* CoNi₃Pd₂ (P3m1): HSE06 hybrid DFT density of states within about 0.2 eV of the Fermi energy 0.336 states/eV per atom, spin polarization P close to the Fermi level -27.35 %, max. atomic spin moment m_s 2.013 Bohr magnetons
* Na₂AgAuTe₂ (P-6m2): r2SCAN meta-GGA density of states within about 0.2 eV of the Fermi energy 0.026 states/eV per atom, G_VRH 11.69 GPa, Young's modulus (Voigt–Reuss–Hill average) 31.37 GPa, elastic stiffness coefficient c11 90.91 GPa, elastic stiffness coefficient c12 63.03 GPa, elastic stiffness coefficient c13 12.20 GPa
* ordered Zr₂Ge₀.₅Si₀.₅ (I422), -1.5% biaxial strain in the (100) plane: HSE06 hybrid DFT density of states within about 0.2 eV of the Fermi energy 0.378 states/eV per atom, E(ε) − E(0) 7.720 meV atom⁻¹, average of the two in-plane principal stresses (tension taken as positive) -4.305 GPa
* MnGaGe (P4/nmm): DFT-LDA density of states within about 0.2 eV of the Fermi energy 0.649 states/eV per atom, spin polarization P close to the Fermi level -16.33 %, max. atomic spin moment m_s 2.162 Bohr magnetons; vs measured: ordered moment = 1.66 μB (Cu2Sb type, for Mn, M(I) site)
* Ta4WMoRu2 (Amm2): HSE12s+SOC density of states within about 0.2 eV of the Fermi energy 0.207 states/eV per atom
* Ti2N2S (P-3m1), on the lattice of Hf2N2S: HLE17 density of states within about 0.2 eV of the Fermi energy 0.091 states/eV per atom
* TaPt2 (Immm), at 12 GPa: HSEsol density of states within about 0.2 eV of the Fermi energy 0.379 states/eV per atom, average Fermi velocity 8.142 10⁵ m/s
* HfNb₂TaC₄ (Pmmm), on the lattice of TiNb2TaC4: HSE06 hybrid DFT density of states within about 0.2 eV of the Fermi energy 0.274 states/eV per atom
* Ta4CoSi (I422), +1.6% uniaxial strain along [110], other dimensions held: HSE03+SOC density of states within about 0.2 eV of the Fermi energy 0.744 states/eV per atom, E(ε) − E(0) 4.909 meV atom⁻¹, applied uniaxial stress (σ > 0 for tension) 6.149 GPa
* rock-salt InAs (Fm-3m), +2% biaxial strain in the (001) plane, other dimensions held: DFT-LDA density of states within about 0.2 eV of the Fermi energy 0.616 states/eV per atom, average Fermi velocity 8.170 10⁵ m/s
* TiPt₂S₂Se₄ (P3m1), -1% biaxial strain in the (0001) plane: r2SCAN+D3(BJ) density of states within about 0.2 eV of the Fermi energy 0.181 states/eV per atom, E(ε) − E(0) 2.167 meV atom⁻¹, average of the two in-plane principal stresses (tension taken as positive) -1.694 GPa
* GaZn₅ (P-3m1), on the lattice of GaAl5: HSE06 hybrid DFT density of states within about 0.2 eV of the Fermi energy 0.298 states/eV per atom
* Mg₂FePtO₆ (R-3): r2SCAN meta-GGA density of states within about 0.2 eV of the Fermi energy 0.334 states/eV per atom, spin polarization P close to the Fermi level 86.59 %, max. atomic spin moment m_s 3.642 Bohr magnetons
* NiV (Pm-3m), on the lattice of MoV: r2SCAN+rVV10 density of states within about 0.2 eV of the Fermi energy 1.086 states/eV per atom, average Fermi velocity 2.481 10⁵ m/s, spin polarization P close to the Fermi level 21.32 %, max. atomic spin moment m_s 1.848 Bohr magnetons
* Rh₅AgIn₄ (P4/mmm), (1 0 1) surface plane, 12.5 Å film: optB88-vdW density of states within about 0.2 eV of the Fermi energy 0.579 states/eV per atom
* TiPd₂Ag₄ (C2/m), at 10 GPa: r2SCAN meta-GGA density of states within about 0.2 eV of the Fermi energy 0.435 states/eV per atom
* Hf₃NbC₄ (P4/mmm): HSE06 hybrid DFT density of states within about 0.2 eV of the Fermi energy 0.212 states/eV per atom
* SrPtCuGa2 (P4/nmm), +1% biaxial strain in the (001) plane: r2SCAN+D3(BJ)-ATM (remark: doubtful) density of states within about 0.2 eV of the Fermi energy 0.456 states/eV per atom
* Ir₄Cu₃ (R3): optB86b-vdW density of states within about 0.2 eV of the Fermi energy 0.993 states/eV per atom
* W5Ru (Cmmm): DFT-LDA density of states within about 0.2 eV of the Fermi energy 0.891 states/eV per atom
* MnPtNiGa (F-43m), at 8 GPa: DFT (PBEsol) density of states within about 0.2 eV of the Fermi energy 0.607 states/eV per atom, average Fermi velocity 4.653 10⁵ m/s, spin polarization P close to the Fermi level -28.83 %, max. atomic spin moment m_s 3.437 Bohr magnetons
* SmIr₃B (Pm-3m): WC density of states within about 0.2 eV of the Fermi energy 1.802 states/eV per atom, spin polarization P close to the Fermi level 71.53 %, max. atomic spin moment m_s 5.224 Bohr magnetons
* ReVB₂ (Amm2): DFT-LDA density of states within about 0.2 eV of the Fermi energy 0.509 states/eV per atom, average Fermi velocity 4.698 10⁵ m/s
* B1 ZrN, +1.2% uniaxial strain along [001]: DFT (PBEsol) density of states within about 0.2 eV of the Fermi energy 0.330 states/eV per atom, average Fermi velocity 10.17 10⁵ m/s, direction-averaged Drude plasma frequency 8.854 eV, ab-plane unscreened plasma frequency 8.891 eV, bare c-axis plasma frequency ω_p,c 8.779 eV, directionally averaged resistivity–mean free path product 6.645 10⁻¹⁶ Ω m²; vs measured: ZrN (Fm-3m): plasma energy = 7.66 eV (film, 295 K, Drude-Lorentz fit to published optical spectra), plasma energy = 8.07 eV (at room temperature, by spectroscopic ellipsometry, on an epitaxial film)
* HfAlSe (P4/nmm), on the lattice of HfGaSe: HSE06 hybrid DFT density of states within about 0.2 eV of the Fermi energy 0.259 states/eV per atom
* Cu₂Zn₃ (Fdd2): DFT (PBEsol) density of states within about 0.2 eV of the Fermi energy 0.229 states/eV per atom
* Ba₂ScSnO₆ (Fm-3m): DFT (PBEsol) density of states within about 0.2 eV of the Fermi energy 0.783 states/eV per atom
* CePt (Cmcm), +3.6% uniaxial strain along [100], other dimensions held: r2SCAN meta-GGA density of states within about 0.2 eV of the Fermi energy 2.687 states/eV per atom, average Fermi velocity 1.532 10⁵ m/s, spin polarization P close to the Fermi level 69.74 %, max. atomic spin moment m_s 0.811 Bohr magnetons
* ordered Sn₀.₁₂₅Si₀.₃₇₅Ge₀.₅ (P3m1): DFT-LDA density of states within about 0.2 eV of the Fermi energy 0.110 states/eV per atom
* LaZnGa3 (I-4m2), +1.8% shear strain between [100] and [001]: AM05 density of states within about 0.2 eV of the Fermi energy 0.270 states/eV per atom
* Zn₂Ni₃In (R-3m): WC density of states within about 0.2 eV of the Fermi energy 0.912 states/eV per atom
* TiNiCuIn (F-43m): DFT-LDA density of states within about 0.2 eV of the Fermi energy 0.488 states/eV per atom, average Fermi velocity 3.257 10⁵ m/s